Simulation summary

crystal; space group; case; measured; theory; volume per atom [Å^3/atom]
BN; #216; -; volume = 5.91 Å³/atom (diffraction); r2SCAN+D3(BJ); 5.8
In2Na; #227; -; -; revPBE+D3(BJ); 26.9
Na3As-type Li3P; -; biaxially strained by +0.5% in the (11-20) plane; unstrained Li3P (P63/mmc): volume = 14.63 Å³/atom (167 K, diffraction); DFT (PBEsol); 14.5
ZrNi2Si2; #139; -; volume = 13.61 Å³/atom (diffraction); PET-OMAD-S (machine-learned potential); 13.4